DFT results

Compound  Space group  Theory  Remark  Result  experiment
Mn15O20Br6  Fm-3m  r²SCAN+U  -  separation of the two highest valence bands in the VBM spin channel 0.19 eV  -
SrLaGa4  I-4m2  r²SCAN+D3(BJ)  doubtful: it includes the strain energy of another functional's geometry  formation energy from the elements -0.65 eV/atom  -
orthorhombic NaCuZrS₃  Cmcm, #63  HSE06 + spin-orbit coupling  -  intrinsic a-axis thermopower at 900 K -106 μV K⁻¹; Sb (undoped, 900 K) -635 μV K⁻¹; Seebeck coefficient Sc of the undoped material at 900 K 812 μV K⁻¹  -
Ba2Cu(AsO4)2  P-1  r2SCAN meta-GGA  -  separation of the two highest valence bands in the VBM spin channel 0.60 eV  -
triclinic Fe₄Al₁₁  P1̄, #2  r2SCAN meta-GGA  -  elastic stiffness constant C24 -5.5 GPa; elastic stiffness constant C25 -7.6 GPa; elastic stiffness constant C26 -16.1 GPa; elastic stiffness constant C34 2.8 GPa; elastic stiffness constant C35 -12.0 GPa; elastic stiffness constant C36 9.7 GPa  -
MgZr3N  C2/m  r2SCAN meta-GGA  -  volume 18.7 Å^3/atom  -
rhombohedral YHf₃Fe₈  R3m, #160  r2SCAN meta-GGA  -  density of states at the Fermi level with spin-orbit coupling 0.50 per eV per atom; cohesive energy per atom with spin-orbit coupling (SOC) 5.08 eV/atom  -
8H-zinc sulfide  -  MACE-MPA-0 (machine-learned potential)  -  lowest optical phonon frequency at Γ (imaginary shown as negative) 32.25 cm⁻¹  -
PtGe3P2  P1  r2SCAN meta-GGA  -  elastic stiffness constant C45 -7.3 GPa; elastic stiffness constant C46 -18.4 GPa; elastic stiffness constant C56 4.5 GPa  -
Ag6Au5Sb  Immm  r2SCAN meta-GGA  -  ħω_p 5.91 eV; root-mean-square Fermi velocity 9.47 ×10⁵ m/s; resistivity–mean free path product (ρλ) 14.0 ×10⁻¹⁶ Ω m²; minimum plasma energy ħω_p 5.05 eV; ħω_p (max) 6.74 eV; best-axis ρλ 11.2 ×10⁻¹⁶ Ω m²  -
tetragonal Ba₃GeO₅  I4/mcm, #140  r²SCAN+U ΔSCF, scaled to measurement  -  predicted lowest Ce³⁺ 4f → 5d excitation energy 2.91 eV  -
orthorhombic chromium(III) oxychloride (CrOCl)  Pmmn, #59  vdW-DF-cx  -  bulk modulus K 36 GPa  bulk modulus 29 GPa (orthorhombic FeOCl-type layered ambient phase, single crystal, single-crystal x-ray diffraction in diamond anvil cell)
orthorhombic Mg₂Ir₂Si  Immm, #71  r2SCAN meta-GGA  -  elastic stiffness constant C44 36.2 GPa; elastic stiffness constant C55 50.0 GPa; elastic stiffness constant C66 80.3 GPa  -
NiC  Cmcm  SCAN  -  volume 8.1 Å^3/atom  -
trigonal Nb₅WC₃N₃  P3m1, #156  HSE06 hybrid DFT  -  calculated band gap Eg 0.00 eV  -
monoclinic In₅Ga₆  C2/m, #12  r2SCAN meta-GGA  -  orbital-resolved DOS at EF for In 5s (eV⁻¹ per In atom) 0.11; orbital-resolved DOS at EF for In 5p (eV⁻¹ per In atom) 0.26; orbital-resolved DOS at EF for Ga 4s (eV⁻¹ per Ga atom) 0.089; orbital-resolved DOS at EF for Ga 4p (eV⁻¹ per Ga atom) 0.32  -